Simulation summary

crystal  space group  measured  theory  result
orthorhombic PdTe₂  No. 64  PdTe2 (Cd(OH)2 (C6) type, P-3m1): density 8.3 g/cm³ (single crystal, X-ray density); PdTe2 (P-3m1): formation enthalpy -75.75 kJ/mol (298.15 K, solution calorimetry); PdTe2 (P-3m1): Sommerfeld coefficient 6 mJ/(mol K²) (from 0.4 to 3 K, from the normal state's heat capacity, on a single crystal)  r2SCAN+rVV10  energy above hull (E_hull) 37 meV/atom; cohesive energy of the solid 3.46 eV atom⁻¹; DOS(EF) 0.45 per eV per atom; band-structure Sommerfeld coefficient γ_band 3.21 mJ/(mol K²); calculated density 7.78 g/cc; SOC-corrected formation energy -0.308 eV atom⁻¹
monoclinic Bi₃O₄F  No. 13  -  r2SCAN  S_vib(50 K) 38.4 J/(mol K); S_vib(100 K) 94.4 J/(mol K); S_vib(200 K) 181.6 J/(mol K); S_vib(298 K) 245.6 J/(mol K); S_vib(600 K) 373.6 J/(mol K); S_vib(1000 K) 472.8 J/(mol K)
monoclinic Ce₃Pa₂PuN₆  No. 12  -  r2SCAN  energy above hull (E_hull) 3 meV/atom; cohesive energy of the solid 6.47 eV atom⁻¹; DOS(EF) 0.60 per eV per atom; band-structure Sommerfeld coefficient γ_band 16.8 mJ/(mol K²); calculated density 10.56 g/cc; SOC-corrected formation energy -1.768 eV atom⁻¹
monoclinic HfZrTiNi₂Pd₂As₄  No. 6  -  r2SCAN  energy above hull (E_hull) 22 meV/atom; cohesive energy of the solid 4.98 eV atom⁻¹; DOS(EF) 0.12 per eV per atom; band-structure Sommerfeld coefficient γ_band 3.2 mJ/(mol K²); calculated density 8.70 g/cc; SOC-corrected formation energy -0.819 eV atom⁻¹
Ca6Zn16N  Im-3m  -  r2SCAN  energy above hull (E_hull) 11 meV/atom; cohesive energy of the solid 2.12 eV atom⁻¹; DOS(EF) 0.58 per eV per atom; band-structure Sommerfeld coefficient γ_band 31.5 mJ/(mol K²); calculated density 5.28 g/cc
Ti5VC6  C2/m  -  r2SCAN, harmonic  r2SCAN vibrational entropy at 298 K 154 J/(mol K); r2SCAN frequency of the highest-lying Γ phonon before the LO-TO correction 749 cm⁻¹; largest imaginary phonon frequency (r2SCAN, given as negative, 0 if none) 0 cm⁻¹; r2SCAN wavenumber of the lowest Γ-point optical phonon (negative when imaginary) 217 cm⁻¹; centre of gravity of the r²SCAN vibrational density of states 446 cm⁻¹; r2SCAN zero-point vibrational energy 83.0 meV/atom
PdPt9Cu2  P4/mmm  -  r2SCAN  energy above hull (E_hull) 0.0 meV/atom; cohesive energy of the solid 5.36 eV atom⁻¹; DOS(EF) 0.89 per eV per atom; band-structure Sommerfeld coefficient γ_band 25.1 mJ/(mol K²); calculated density 18.77 g/cc; SOC-corrected formation energy -0.096 eV atom⁻¹
orthorhombic ZrNbSb  No. 62  -  r2SCAN  energy above hull (E_hull) 7 meV/atom; cohesive energy of the solid 5.51 eV atom⁻¹; DOS(EF) 0.45 per eV per atom; band-structure Sommerfeld coefficient γ_band 3.21 mJ/(mol K²); calculated density 8.08 g/cc; SOC-corrected formation energy -0.620 eV atom⁻¹
triclinic Rb₂Ni₂USe₄  No. 2  -  r2SCAN+rVV10  energy above hull (E_hull) 30 meV/atom; cohesive energy of the solid 4.25 eV atom⁻¹; DOS(EF) 0.27 per eV per atom; band-structure Sommerfeld coefficient γ_band 5.67 mJ/(mol K²); calculated density 6.14 g/cc; SOC-corrected formation energy -1.105 eV atom⁻¹
tetragonal MoFeCo₆  No. 123  -  r2SCAN  energy above hull (E_hull) 189 meV/atom; cohesive energy of the solid 4.70 eV atom⁻¹; DOS(EF) 0.95 per eV per atom; band-structure Sommerfeld coefficient γ_band 17.92 mJ/(mol K²); calculated density 9.36 g/cc
trigonal Sr₃Fe₂SnO₉  No. 164  -  r2SCAN+U  energy above hull (E_hull) 38 meV/atom; DOS(EF) 0.10 per eV per atom; band-structure Sommerfeld coefficient γ_band 3.5 mJ/(mol K²); calculated density 5.84 g/cc; SOC-corrected formation energy -2.308 eV atom⁻¹
monoclinic Zr₆C₃N₂  No. 12  -  r2SCAN  S_vib(50 K) 7 J/(mol K); S_vib(100 K) 40 J/(mol K); S_vib(200 K) 126 J/(mol K); S_vib(298 K) 204 J/(mol K); S_vib(600 K) 371 J/(mol K); S_vib(1000 K) 505 J/(mol K)